crystal & symmetry & theory & remark & result & experiment \\
\hline
orthorhombic K$_{2}$MoS$_{4}$ & Pnma, No. 62 & r²SCAN+rVV10 & - & ω$_{max}$ 517 1/cm; highest Γ-point LO phonon wavenumber 517 1/cm; average phonon frequency 186 1/cm; θ$_{D}$ (from mean phonon frequency) 357 K; width of the widest forbidden frequency range between phonon bands 251 1/cm; ZPVE 34.6 meV/atom & - \\
orthorhombic V$_{2}$O$_{5}$ & Pnma, No. 62 & r²SCAN+rVV10 & - & ω$_{max}$ 1104 1/cm; highest Γ-point LO phonon wavenumber 1104 1/cm; average phonon frequency 419 1/cm; θ$_{D}$ (from mean phonon frequency) 805 K; width of the widest forbidden frequency range between phonon bands 95 1/cm; ZPVE 78.0 meV/atom & - \\
tetragonal In$_{2}$Te$_{3}$ & I4$_{1}$md, No. 109 & r²SCAN+rVV10 & - & ω$_{max}$ 209 1/cm; highest Γ-point LO phonon wavenumber 209 1/cm; average phonon frequency 103 1/cm; θ$_{D}$ (from mean phonon frequency) 198 K; width of the widest forbidden frequency range between phonon bands 14 1/cm; ZPVE 19.2 meV/atom & In2Te3 (F-43m): Debye temperature = 159 K (from elastic constants, from sound velocity) \\
rhombohedral Ba$_{8}$SrSb$_{6}$ & R-3, No. 148 & r²SCAN+rVV10 & - & ω$_{max}$ 141 1/cm; highest Γ-point LO phonon wavenumber 141 1/cm; average phonon frequency 79 1/cm; θ$_{D}$ (from mean phonon frequency) 152 K; width of the widest forbidden frequency range between phonon bands 0 1/cm; ZPVE 14.8 meV/atom & - \\
orthorhombic ScGe$_{2}$ & Cmcm, No. 63 & r2SCAN meta-GGA & - & ω$_{max}$ 275 1/cm; average phonon frequency 165 1/cm; θ$_{D}$ (from mean phonon frequency) 317 K; width of the widest forbidden frequency range between phonon bands 0 1/cm; ZPVE 30.8 meV/atom; constant-volume specific heat (Cv, 298 K) 0.371 J g⁻¹ K⁻¹ & - \\
orthorhombic BaAg$_{2}$SiS$_{4}$ & I222, No. 23 & r2SCAN meta-GGA & - & ω$_{max}$ 536 1/cm; highest Γ-point LO phonon wavenumber 536 1/cm; average phonon frequency 195 1/cm; θ$_{D}$ (from mean phonon frequency) 373 K; width of the widest forbidden frequency range between phonon bands 95 1/cm; ZPVE 36.2 meV/atom & - \\
fergusonite ErNbO4 & - & r2SCAN meta-GGA & - & ω$_{max}$ 846 1/cm; highest Γ-point LO phonon wavenumber 846 1/cm; average phonon frequency 366 1/cm; θ$_{D}$ (from mean phonon frequency) 702 K; width of the widest forbidden frequency range between phonon bands 30 1/cm; ZPVE 68.0 meV/atom & - \\
KAuO2 & Pmmm & r2SCAN meta-GGA & - & ω$_{max}$ 676 1/cm; highest Γ-point LO phonon wavenumber 676 1/cm; average phonon frequency 287 1/cm; θ$_{D}$ (from mean phonon frequency) 551 K; width of the widest forbidden frequency range between phonon bands 155 1/cm; ZPVE 53.4 meV/atom & - \\
orthorhombic CsBaVS$_{4}$ & Pnma, No. 62 & r²SCAN+rVV10 & - & ω$_{max}$ 530 1/cm; highest Γ-point LO phonon wavenumber 530 1/cm; average phonon frequency 189 1/cm; θ$_{D}$ (from mean phonon frequency) 362 K; width of the widest forbidden frequency range between phonon bands 190 1/cm; ZPVE 35.1 meV/atom & - \\
1T'-MoTe$_{2}$ & - & r²SCAN+rVV10 & may be too low, without LO-TO splitting & ω$_{max}$ 282 1/cm & - \\
triclinic BaLa$_{3}$Ti$_{4}$O$_{12}$ & P1, No. 1 & r²SCAN+U & - & ω$_{max}$ 681 1/cm; highest Γ-point LO phonon wavenumber 681 1/cm; average phonon frequency 312 1/cm; θ$_{D}$ (from mean phonon frequency) 599 K; width of the widest forbidden frequency range between phonon bands 71 1/cm; ZPVE 58.1 meV/atom & - \\
β-TiCu$_{3}$ & - & r2SCAN meta-GGA & - & ω$_{max}$ 281 1/cm; average phonon frequency 179 1/cm; θ$_{D}$ (from mean phonon frequency) 344 K; width of the widest forbidden frequency range between phonon bands 13 1/cm; ZPVE 33.3 meV/atom; constant-volume specific heat (Cv, 298 K) 0.391 J g⁻¹ K⁻¹ & - \\
orthorhombic CaLaAgTe$_{2}$Se & Cmcm, No. 63 & r²SCAN+rVV10 & - & ω$_{max}$ 195 1/cm; highest Γ-point LO phonon wavenumber 195 1/cm; average phonon frequency 105 1/cm; θ$_{D}$ (from mean phonon frequency) 201 K; width of the widest forbidden frequency range between phonon bands 0 1/cm; ZPVE 19.5 meV/atom & - \\
Mn2ZrSnO6 & R3 & r²SCAN+U & - & ω$_{max}$ 723 1/cm; highest Γ-point LO phonon wavenumber 723 1/cm; average phonon frequency 329 1/cm; θ$_{D}$ (from mean phonon frequency) 632 K; width of the widest forbidden frequency range between phonon bands 84 1/cm; ZPVE 61.3 meV/atom & - \\
hexagonal CsV$_{3}$O$_{6}$(SeO$_{3}$)$_{2}$ & P6$_{3}$, No. 173 & r2SCAN meta-GGA & - & ω$_{max}$ 978 1/cm; highest Γ-point LO phonon wavenumber 974 1/cm; average phonon frequency 392 1/cm; θ$_{D}$ (from mean phonon frequency) 752 K; width of the widest forbidden frequency range between phonon bands 123 1/cm; ZPVE 73.0 meV/atom & - \\
YbI2 & P-3m1 & r²SCAN+rVV10 & - & ω$_{max}$ 136 1/cm; highest Γ-point LO phonon wavenumber 134 1/cm; average phonon frequency 79 1/cm; θ$_{D}$ (from mean phonon frequency) 152 K; width of the widest forbidden frequency range between phonon bands 13 1/cm; ZPVE 14.7 meV/atom & - \\
cubic Mg$_{6}$MnS$_{8}$ & Fm-3m, No. 225 & r2SCAN meta-GGA & - & ω$_{max}$ 386 1/cm; average phonon frequency 234 1/cm; θ$_{D}$ (from mean phonon frequency) 448 K; width of the widest forbidden frequency range between phonon bands 0 1/cm; ZPVE 43.4 meV/atom; constant-volume specific heat (Cv, 298 K) 0.732 J g⁻¹ K⁻¹ & - \\
monoclinic SrZrGe$_{2}$O$_{7}$ & C2, No. 5 & r2SCAN meta-GGA & - & ω$_{max}$ 902 1/cm; highest Γ-point LO phonon wavenumber 884 1/cm; average phonon frequency 376 1/cm; θ$_{D}$ (from mean phonon frequency) 721 K; width of the widest forbidden frequency range between phonon bands 148 1/cm; ZPVE 69.9 meV/atom & - \\
trigonal BaMnPtO$_{6}$ & P312, No. 149 & r2SCAN meta-GGA & - & ω$_{max}$ 673 1/cm; average phonon frequency 360 1/cm; θ$_{D}$ (from mean phonon frequency) 690 K; width of the widest forbidden frequency range between phonon bands 56 1/cm; ZPVE 66.9 meV/atom; constant-volume specific heat (Cv, 298 K) 0.351 J g⁻¹ K⁻¹ & - \\
monoclinic Ag$_{2}$MnP$_{2}$S$_{6}$ & C2/c, No. 15 & r²SCAN+rVV10 & - & ω$_{max}$ 582 1/cm; highest Γ-point LO phonon wavenumber 577 1/cm; average phonon frequency 238 1/cm; θ$_{D}$ (from mean phonon frequency) 457 K; width of the widest forbidden frequency range between phonon bands 98 1/cm; ZPVE 44.3 meV/atom & - \\
triclinic RbAu(SO$_{4}$)$_{2}$ & P-1, No. 2 & r2SCAN meta-GGA & - & ω$_{max}$ 1326 1/cm; highest Γ-point LO phonon wavenumber 1325 1/cm & - \\
tetragonal Ba$_{2}$Sb & I4/mmm, No. 139 & r²SCAN+rVV10 & - & ω$_{max}$ 115 1/cm; average phonon frequency 70 1/cm; θ$_{D}$ (from mean phonon frequency) 133 K; width of the widest forbidden frequency range between phonon bands 0 1/cm; ZPVE 12.9 meV/atom; constant-volume specific heat (Cv, 298 K) 0.187 J g⁻¹ K⁻¹ & - \\
MgCd2Se2S & Cmc21 & r²SCAN+rVV10 & - & ω$_{max}$ 373 1/cm; highest Γ-point LO phonon wavenumber 373 1/cm; average phonon frequency 164 1/cm; θ$_{D}$ (from mean phonon frequency) 315 K; width of the widest forbidden frequency range between phonon bands 13 1/cm; ZPVE 30.6 meV/atom & - \\
α-BaZn2As2 & Pnma & r2SCAN meta-GGA & - & ω$_{max}$ 229 1/cm; highest Γ-point LO phonon wavenumber 229 1/cm; average phonon frequency 132 1/cm; θ$_{D}$ (from mean phonon frequency) 252 K; width of the widest forbidden frequency range between phonon bands 0 1/cm; ZPVE 24.5 meV/atom & - \\